DFT results

1. cubic MgLiAs [F$\bar{4}$3m, #216]: LDA CBM effective mass 0.13 m0
2. tetragonal NiCoSi$_4$ [P4/mmm, #123]: GFN1-xTB (tight binding) ΔE$_{mix}$ vs. Fm$\bar{3}$m CoSi$_2$ and Fm$\bar{3}$m NiSi$_2$ -9.236 meV/atom
3. SrLaNi3CuP4 [Pmm2]: r2SCAN modulus of elasticity in shear 39 GPa, elastic modulus (E) 92 GPa
4. trigonal CdSbBr$_2$ [P$\bar{3}$m1, #164]: r²SCAN+D4 ρ 5.21 g/cm^3, decomposition energy ΔE$_d$ (compound minus competing phases) 22 meV/atom
5. tetragonal NaSbBr$_6$ [P4$_2$/m, #84]: r²SCAN+rVV10 calculated electronic band gap 1.37 eV
6. rhombohedral BaPbB$_2$O$_6$ [R$\bar{3}$, #148]: PBEsol, Reuss's bound at 300 K PBEsol-calculated K$_{Reuss}$ at 300 K 87 GPa
7. (100)-oriented tetragonal Ga$_5$P$_4$Sb surface [I$\bar{4}$m2, #119], thickness t = 7.9 Å: LDA surface electron affinity (EA) 4.21 eV
8. Sn2ScTaO6 [P4/mmm]: SevenNet-l3i5 (machine-learned potential) lowest zone-center optical phonon frequency (negative if imaginary) -188.2 cm⁻¹
9. rhombohedral NbZrSi$_2$ [R$\bar{3}$m, #166]: r2SCAN elastic stiffness constant C$_{13}$ 112.1 GPa, elastic stiffness constant C$_{33}$ 178.7 GPa, elastic stiffness constant C$_{44}$ 99.64 GPa, direction-averaged Drude plasma frequency 3.792 eV, ħω_p,ab 4.008 eV, free-carrier plasma energy in the c direction 3.320 eV
10. YGaN2 [P3m1], -2.25% biaxial strain in the (11-20) plane, other dimensions held: LDA (remark: doubtful) directionally averaged hole effective mass (harmonic mean) 1.981 m0
11. monoclinic MnCoBe$_2$O$_4$ [Pc, #7]: r²SCAN+U max. atomic moment 3.99 μ_B, magnetization 0.00 T, FM stabilisation energy against the most favourable competing order -92 meV per magnetic atom
12. tetragonal PdRb$_4$Br$_2$ [I$\bar{4}$2d, #122]: r²SCAN+rVV10 maximum eigenvalue of the hole effective-mass tensor 3.497 m0, vertical energy spacing from the valence band edge to the next band below 0.69 eV, highest conduction- or valence-band effective mass m* in any direction 3.50 m0, heavier of the conduction- and valence-band DOS masses 4.87 m0
13. rhombohedral NaN$_3$: PET-OMat-S (machine-learned potential) bulk modulus B 24 GPa; vs observed: NaN3 (C2/m): bulk modulus 17.56 GPa (equation of state)
14. orthorhombic Ba$_2$Se$_2$O$_7$ [Pmc2$_1$, #26]: r²SCANh net magnetic moment μ 0.00 Bohr magnetons per atom
15. cubic ZnMg$_3$O$_4$ [Pm$\bar{3}$m, #221], ε$_{biax}$ = -2% in the (001) plane: PBE CBM effective mass 0.28 m0
16. CuAu-ordered AlGaAs$_2$, [001] axis strained uniaxially by -2.4%: r2SCAN calculated electronic band gap 1.44 eV